With r2SCAN, we obtain for RuRhGa2 in Fm-3m an interband ε2 (0.5 eV) of 22, an interband ε2 (0.75 eV) of 12, an interband ε2 (1 eV) of 8.9, an interband ε2 (1.25 eV) of 8.0, an interband ε2 (1.5 eV) of 8.1 and an interband ε2 (2 eV) of 12.
With r2SCAN, we obtain for CsTl(SO4)2 in P-3, no. 147 a mean phonon frequency (Cs) of 56 cm-1, a mean phonon frequency (Tl) of 102 cm-1, a mean phonon frequency (S) of 665 cm-1 and a mean phonon frequency (O) of 485 cm-1.
Calculations on a chromium-on-tantalum substitution in alpha-BiTaO4 with r2SCAN with HSE06 band edges yield a zero phonon line (electron capture at charge -1) of 2.29 eV, a relaxation energy (electron capture at charge -1) of 1.14 eV, a mean phonon energy (electron capture at charge -1) of 73 meV, a lower bound on the Huang Rhys factor (electron capture at charge -1) of 15.5, a classical barrier to nonradiative capture (electron capture at charge -1) of 0.29 eV and an emission peak if radiative (electron capture at charge -1) of 1.15 eV.
Calculations on HfCo3P2 in C2/m with r2SCAN yield a states at Fermi level with spin-orbit coupling of 0.33 per eV per atom and a cohesive energy with spin-orbit coupling of 5.24 eV/atom.
With r2SCAN+rVV10, we obtain for Cs4HBrCl2 in P2/m, no. 10 an energy above hull of 52 meV/atom, a cohesive energy of 2.90 eV/atom and a density of 3.43 g/cm³.
Calculations on Sr2PbI6 in C2/m, no. 12 with r2SCAN+rVV10 yield a nearest neighbours (Pb–I) of 3.24 Å and a nearest neighbours (Sr–I) of 3.27 Å.
With r2SCAN+rVV10, we obtain for a Pt3Si(10-1)/RbLaO2(10-14) stack a shortest distance across of 1.65 Å and an interface dipole of 3.25 eV.
With r2SCAN, we obtain for Sr2PrCu2GaO7 in Ima2, no. 46 a distance to the next valence band of its spin of 0.00 eV.
With r2SCAN, we obtain for the (211) surface of Zr6GeSi in P-4 a surface energy of 1.95 J/m2.
With PET-MAD-S 1.6 (machine-learned potential), we obtain for In4GaP4As in R3m, no. 160 an energy of formation of -0.37 eV/atom.
Calculations on BePuO4(OH) in C2/c, no. 15 with r2SCAN yield a hole mass (at 6° from c) of 2.0 m_e, a hole mass (along b) of 3.5 m_e and a hole mass (at 6° from the normal to the bc plane) of 9.0 m_e.
Calculations on a rock-salt NbN(100)/Li2Te(110) stack with r2SCAN+rVV10 with HSE06 band edges (remark: this method failed a lab check: a barrier's change between two metals on one substrate) yield an electron barrier of 1.23 eV and a hole barrier of 1.69 eV.
With r2SCAN+rVV10, we obtain for La8IrSe4S3 in R-3m, no. 166 an interband ε2 (0.5 eV) of 57, an interband ε2 (0.75 eV) of 39, an interband ε2 (1 eV) of 25, an interband ε2 (1.25 eV) of 10, an interband ε2 (1.5 eV) of 5.6 and an interband ε2 (2 eV) of 3.9.
With rVV10, we obtain for C10H7N3 in P-1, no. 2 a volume of 10.0 Å³/atom. In the lab, it shows a volume of 10.56 Å³/atom (293 K, diffraction).
With r2SCAN, we obtain for Ag2SnGeS4 in Pmn21, no. 31 a mean Bader basin volume (Ag) of 21.7 Å³, a mean Bader basin volume (Sn) of 24.9 Å³, a mean Bader basin volume (Ge) of 13.2 Å³ and a mean Bader basin volume (S) of 26.4 Å³.
With r2SCAN, we obtain for Fe45Co28B15Zr12 metallic glass (remark: a learned potential made the glass) a harmonic heat capacity (100 K) of 0.229 J/(g K), a harmonic heat capacity (150 K) of 0.313 J/(g K), a harmonic heat capacity (200 K) of 0.361 J/(g K), a harmonic heat capacity (250 K) of 0.389 J/(g K), a harmonic heat capacity (300 K) of 0.408 J/(g K) and a harmonic heat capacity (400 K) of 0.429 J/(g K).
With r2SCAN+rVV10, we obtain for SrYInBr6 in P-31c a distance to the next valence band of 0.41 eV.
Calculations on SrCa2Sn3Te6 in C2/m, no. 12 with r2SCAN+rVV10 yield a bulk modulus of 42 GPa.
With r2SCAN+U+rVV10, we obtain for LiAgMnI4 in I-4, no. 82 an energy of formation of -0.80 eV/atom.
Calculations on Fr2PdF5 in P4/mmm, no. 123 with r2SCAN shifted to the HSE06 gap yield a refractive index at long wavelengths of 1.77, an electronic permittivity of 3.15, a refractive index at 589 nm of 1.95, a birefringence at long wavelengths of 0.517, a birefringence at 589 nm of 0.906 and an onset of direct absorption at 1 per μm of 3.01 eV.
Calculations on LaHf4N6 in Cmcm, no. 63 with r2SCAN yield an electrons per atom (filled shells, La 5d) of 1.4, a band centre from the Fermi level (filled shells, La 5d) of -4.42 eV, an electrons per atom (filled shells, La 4f) of 0.2, a band centre from the Fermi level (filled shells, La 4f) of -3.57 eV, an electrons per atom (filled shells, Hf 5d) of 2.1 and a band centre from the Fermi level (filled shells, Hf 5d) of -5.01 eV.
With r2SCAN, we obtain for a self-trapped hole polaron in La4Al2O9 in P21/c, no. 14 a trapping energy of 0.65 eV, a level above valence band of 1.91 eV and a distortion energy of 1.26 eV.
With r2SCAN, we obtain for GeSi6C in P3m1, no. 156 (on the lattice of SnSi6C) a lowest optical phonon at the zone centre (negative if imaginary) of 80.90 cm⁻¹.
With r2SCAN, we obtain for MgIn2(BO3)2 in P-1, no. 2 an electron mass (at 8° from [1−1−1]) of 0.61 m_e, an electron mass (at 5° from a) of 0.72 m_e and an electron mass (at 12° from [01−1]) of 2.0 m_e.